At the hybrid DFT (HSE06) level, a neutral Sb-site vacancy in Sc₂Ti₂BiSb [I4mm, tetragonal] (30-atom cell, from the pure elements) (remark: doubtful: it includes the strain energy of another functional's geometry) shows a ΔE_f of 4.64 eV.
According to r2SCAN+rVV10 with HSE06 band edges, Si on N's site in CuC3NH4I [P-1] (in equilibrium with the phases into which the crystal would decompose) has a formation energy for E_F in the middle of the band gap of 3.16 eV.
At the r2SCAN + spin-orbit coupling level, conduction-band electrons in CdZn₂S₃ [Cc, monoclinic] shows a thermopower S with 1e+18 carriers/cm³ at 300 K of -278 μV K⁻¹, a thermopower S with 1e+19 carriers/cm³ at 300 K of -110 μV K⁻¹ and a thermopower S with 1e+20 carriers/cm³ at 300 K of -29 μV K⁻¹.
According to DFT (r2SCAN), Ni₂ZrGe [P6₃/mmc, hexagonal] (remark: metallic, and in good metals electrons carry most of the heat) has a carrier thermal conductivity at 300 K according to the Wiedemann–Franz law of 21 W/(m·K), a K/μ of 2.06, a longitudinal acoustic velocity of 5.95 km s⁻¹, a transverse acoustic velocity of 3.23 km s⁻¹, a Debye-averaged speed of sound of 3.60 km s⁻¹, a θ_D of 442 K and a κ_ph,min of 1.2 W/(m·K).
According to DFT (r2SCAN), Pt₆CuZn₁₀ [P-31m, trigonal] has an absorption cross section per unit volume of a small sphere in water from 400 to 700 nm of 24 μm²/μm³ and an absorption cross section per unit volume of a small sphere in water from 700 to 1350 nm of 2.4 μm²/μm³.
According to DFT-PBEsol, Hf₄RhAg [P4/mmm, tetragonal] has a basal-plane ρλ of 12.70 10⁻¹⁶ Ω m², a bulk resistivity × MFP, c direction of 33.07 10⁻¹⁶ Ω m², a Voigt-Reuss-Hill Poisson ratio ν_VRH of 0.315, a longitudinal sound velocity v_l (polycrystalline) of 4.037 km s⁻¹, a polycrystalline transverse sound velocity of 2.096 km s⁻¹ and a Θ_D (elastic) of 261.3 K.
According to DFT-PBEsol, SrPdF₆ [Fm-3m, cubic] (+3% biaxial strain in the (001) plane) has a cell volume per atom of 20.7 Å³ per atom.
At the hybrid DFT (HSE06) level, beta-sodium manganese pyrophosphate shows a theoretical E_g of 4.80 eV.
According to r2SCAN+U, CaCr₂HfO₆ [R3, rhombohedral] has a mean Ca Bader volume of 11.2 Å³, a mean Cr Bader volume of 7.8 Å³, a mean Hf Bader volume of 10.4 Å³ and a mean O Bader volume of 12.3 Å³.
At the DFT (r2SCAN) level, Rh4Sn3Bi [Pm] shows a density of states at the Fermi energy of 0.43 per eV per atom.
According to optB88-vdW, NbSi₃C₄ [P3m1, trigonal] has a theoretical E_g of 0.00 eV.
At the DFT (r2SCAN) level, Hf₂Nb₂Al₃ [P6/mmm, hexagonal] shows an ε_2 at 0.5 eV excluding the intraband (Drude) term of 77, an ε_2 at 0.75 eV excluding the intraband (Drude) term of 55, an ε_2 at 1 eV excluding the intraband (Drude) term of 51, an ε_2 at 1.25 eV excluding the intraband (Drude) term of 34, an ε_2 at 1.5 eV excluding the intraband (Drude) term of 28 and an ε_2 at 2 eV excluding the intraband (Drude) term of 29.
At the hybrid DFT (HSE06) level, Bi₆HfO₈(PO₄)₂ [C2, monoclinic] shows a theoretical E_g of 4.11 eV.
At the DFT (r2SCAN) level, LaCu₄As₃ [P4/mmm, tetragonal] shows a maximum ρλ over the transport axes of 18.7 ×10⁻¹⁶ Ω m².
According to r2SCAN+rVV10 with HSE06 band edges, Se on Hg's site in Mg3HgSe4 [Pmn21] (in the growth that favours it most) has a formation energy for E_F in the middle of the band gap of 1.62 eV.
According to DFT-PBEsol, Li on the Mg site (site 1 of 3) in Mg₃Cd₃S₄Te₂ [Cm, monoclinic] (1 in 9) (remark: doubtful) has a substitutional energy of 0.72 eV.
At the r2SCAN+rVV10 level, C₁₂H₈Cl₂FeO₄S₈ [P-1, triclinic] shows a VB1–VB2 splitting in the spin channel of the VBM of 0.67 eV.
At the r2SCAN+rVV10 level, a Fd-3m NdMg₂(110)/Fd-3m ZnGa₂O₄(110) junction shows a minimum interfacial distance of 1.99 Å and an interface dipole (ID) of -0.93 eV.
At the r2SCAN with hybrid band edges level, a B₀.₈Ta₀.₂O₁.₇/GaN gate stack (remark: a learned potential made the glass; this method failed a lab check: barrier for electrons) shows a conduction band offset E_c(B₀.₈Ta₀.₂O₁.₇) − E_c(GaN) of 2.335 eV.
At the HSE12s level, ZrAgGe2 [P4/nmm] shows a lowest optical phonon frequency at Γ (imaginary shown as negative) of 76.76 cm-1.
At the DFT (r2SCAN) level, Nb2C [Pnnm] shows an absorption cross section per unit volume of a small sphere in water from 400 to 700 nm of 12 μm²/μm³ and an absorption cross section per unit volume of a small sphere in water from 700 to 1350 nm of 4.7 μm²/μm³.
According to DFT (r2SCAN), NiIr2 [Cm] has a formation energy of 0.06 eV atom⁻¹.
According to r2SCAN+rVV10, LiPaS₃ [C2/m, monoclinic] has a formation energy of -1.69 eV atom⁻¹.
According to DFT (r2SCAN), LiMnNiGe [F-43m] has a formation energy of -0.35 eV atom⁻¹.
At the DFT (r2SCAN) level, In₃Ga₃S₃Te₂Se [P31m, trigonal] (remark: doubtful: it includes the strain energy of another functional's geometry) shows a formation energy of -0.52 eV atom⁻¹.
At the DFT (r2SCAN) level, Be₇C₂N₂ [Fd-3m, cubic] shows a D_calc of 2.58 g cm⁻³, an energy relative to the most stable decomposition products of 82 meV per atom and a cohesive energy of the solid of 5.29 eV atom⁻¹.
According to r2SCAN + spin-orbit coupling, holes in the valence band of IrSbS [Pca2₁, orthorhombic] (remark: The undoped crystal's own electrons and holes change the coefficient by 10 μV/K or more up to 10¹⁸ per cm³ at 900 K, and the second set's often at heavier doping and lower temperature too. Those values hang on the gap, and on giving electrons and holes the same relaxation time. r2SCAN usually makes a gap too narrow. HSE06 gives these bands a gap of 1.79 eV) has a thermopower S with 1e+18 carriers/cm³ at 600 K of 748 μV K⁻¹, a thermopower S with 1e+19 carriers/cm³ at 600 K of 550 μV K⁻¹, a thermopower S with 1e+20 carriers/cm³ at 600 K of 353 μV K⁻¹ and a thermopower S with 1e+21 carriers/cm³ at 600 K of 167 μV K⁻¹.
At the r2SCAN+rVV10 and r2SCAN level, BaP₄Te₂ [Pnma, orthorhombic] shows a band center of the strongest IR absorption of 75 cm-1, a band strength A of the most intense IR absorption of 105 km/mol, a total infrared intensity of 602 km/mol and a maximum polar-mode LO frequency ω_LO of 486 cm-1.
At the r2SCAN+rVV10 with HSE06 band edges level, a film of Cmcm KCuO₂(110) on C2/c Bi₂Se₃O₁₀(110) shows a valence band offset E_v(KCuO₂) − E_v(Bi₂Se₃O₁₀) of 1.12 eV.
According to rVV10, C₇H₅AtO₂ [P2₁, monoclinic] has a bulk modulus B_0 of 16 GPa.
At the hybrid DFT (HSE06) level, Li₂CaGe₂Te₄ [R-3m, rhombohedral] shows a theoretical E_g (direct) of 2.09 eV and a theoretical band gap in the presence of spin-orbit coupling of 1.91 eV.
According to DFT (r2SCAN), melilite-type dicalcium magnesium disilicate has a bulk modulus B_0 of 97 GPa. In the lab, it shows a bulk modulus of 93.5 GPa (powder, synchrotron X-ray diffraction).